DFT results

| formula | symmetry | case | experimental value | theory | remark | result |
|---|---|---|---|---|---|---|
| Cs2AlOHF5 | C2/m | - | - | HSE06 | - | computed E_g (direct) 6.14 eV |
| LaMn3Ga4O12 | Im-3, no. 204 | - | - | HSE06 | - | computed E_g (direct) 4.40 eV |
| Tl3Sm2ErSe6 | C2/m, no. 12 | - | - | HSE06 | 4f levels left out | computed E_g (direct) 2.22 eV; bandgap calculated with spin–orbit coupling (SOC) 1.65 eV; computed min. direct gap (incl. SOC) 2.04 eV |
| Sr2DyCu2GaO7 | Ima2, no. 46 | - | - | HSE06 | 4f levels left out | computed E_g (direct) 3.50 eV |
| Ta2O5 | Cm, no. 8 | - | Ta2O5 (Amm2): band gap 4.0 eV (powder, diffuse reflectance); Ta2O5 (phase not stated): band gap 4.0 eV (n-type) | HSE06 | - | computed E_g (direct) 4.76 eV; bandgap calculated with spin–orbit coupling (SOC) 4.64 eV; computed min. direct gap (incl. SOC) 4.72 eV |
| PbIn2I8 | C2/m, no. 12 | - | - | HSE06 | - | computed E_g (direct) 2.74 eV; bandgap calculated with spin–orbit coupling (SOC) 2.43 eV; computed min. direct gap (incl. SOC) 2.46 eV |
| hexagonal Ce2O3 | - | using the r2SCAN+U-optimized structure | band gap 2.4 eV | LC-ωPBE | - | computed E_g (direct) 8.67 eV |
| carlinite (Tl2S) | - | - | band gap 1.12 eV (anti-CdI2-type superstructure, optical absorption) | HSE06 | - | computed E_g (direct) 1.69 eV |
| KSb5S8 | Pc | on the r2SCAN+rVV10 structure | optical gap 1.82 eV (crystalline) | HISS | - | computed E_g (direct) 2.49 eV |
| CaGe(SO4)3 | R3c, no. 161 | - | - | HSE06 | - | computed E_g (direct) 4.70 eV; bandgap calculated with spin–orbit coupling (SOC) 4.70 eV |
| FrNaCl2 | P4/nmm | - | - | HSE06 | - | computed E_g (direct) 5.99 eV; bandgap calculated with spin–orbit coupling (SOC) 5.84 eV; computed min. direct gap (incl. SOC) 5.87 eV |
| ordered In0.5Ga1.5Se3 | P1, no. 1 | - | - | r2SCAN+rVV10 | - | computed E_g (direct) 1.44 eV |
| Ca3AsBr3 | Pm-3m, no. 221 | - | - | HSE06 | - | computed E_g (direct) 2.53 eV; bandgap calculated with spin–orbit coupling (SOC) 2.45 eV |
| C13H8Br3CuN2O | Pc, no. 7 | - | - | HSE06 | - | computed E_g (direct) 2.62 eV; bandgap calculated with spin–orbit coupling (SOC) 2.59 eV |
| Na3Pu2Cl8 | C2/m, no. 12 | - | - | HSE06 | - | computed E_g (direct) 0.54 eV |
| filled skutterudite CeFe4P12 | - | - | band gap 0.13 eV (filled skutterudite, single crystal, fit to activated behaviour), band gap 0.1 eV (filled skutterudite, NMR) | HSE06 | - | computed E_g (direct) 1.51 eV; bandgap calculated with spin–orbit coupling (SOC) 1.10 eV |